First-principles data

| Crystal | Symmetry | Case | Theory | Result | observed |
|---|---|---|---|---|---|
| C14H20CuF12N2O2 | #13 | - | r²SCAN+D4 | volume 10 Å³/atom | volume = 10.31 Å³/atom (295 K, diffraction) |
| Sc2GeTe4 | #12 | Sc on the Ge site (Sc_Ge), defect formation energy minimized over growth conditions | r²SCAN+rVV10 with HSE06 band edges | formation energy with Fermi level at valence band top (charge +1) -0.33 eV; formation energy with Fermi level at valence band top (charge 0) 0.47 eV | - |
| Fe7Ni5 | #123 | u: 6.6, double counting: fixed, bands: pbesol, kelvin: 600 | PBEsol+DMFT at 600 K with U = 6.6 eV and a fixed double counting | magnetic ions' share of the states at the poorer edge of the gap by DMFT, taken as 0 if there is no gap or a wide band sets it 0.00 % | - |
| La2Au3Sb | #25 | - | r²SCAN | absorption of a small sphere in water (400 to 700 nm) 17 μm²/μm³; absorption of a small sphere in water (700 to 1350 nm) 8.1 μm²/μm³ | - |
| AuAl | #11 | - | r²SCAN | interband ε2 (3 eV) 20; interband ε2 (5 eV) 4.8 | - |
| BaSr2(PO4)2 | #166 | 300 K | r²SCAN | median free path (heat carriers) 11 nm; median speed (heat carriers) 2.8 km/s; median lifetime (heat carriers) 3.3 ps | - |
| SrZnO2 | #152 | mobile electrons | r²SCAN with spin–orbit coupling | highest power factor over relaxation time (300 K) 2.5 ×10¹⁰ W/(m K² s); highest power factor over relaxation time (600 K) 7.1 ×10¹⁰ W/(m K² s); highest power factor over relaxation time (900 K) 13 ×10¹⁰ W/(m K² s) | - |
| K3NaZr2Te6 | #12 | - | r²SCAN+rVV10 | band centre from the valence band top (filled shells, Te 5p) -1.90 eV | - |
| Cs3Nb5O14 | P31m | - | r²SCAN | electrons per atom (filled shells, Cs 5p) 6.0; band centre from the valence band top (filled shells, Cs 5p) -5.54 eV; electrons per atom (filled shells, Nb 4d) 2.6; band centre from the valence band top (filled shells, Nb 4d) -2.73 eV; electrons per atom (filled shells, O 2p) 4.8; band centre from the valence band top (filled shells, O 2p) -1.53 eV | - |
| Ga2Si2O7 | #14 | - | r²SCAN+rVV10 | volume 11 Å³/atom | - |
| WMo2MnB4 | Amm2 | - | r²SCAN | absorption of a small sphere in water (400 to 700 nm) 13 μm²/μm³; absorption of a small sphere in water (700 to 1350 nm) 4.3 μm²/μm³ | - |
| LaY5S6 | C2/m | - | r²SCAN | mean Bader basin volume (La) 21.8 Å³; mean Bader basin volume (Y) 15.5 Å³; mean Bader basin volume (S) 27.1 Å³ | - |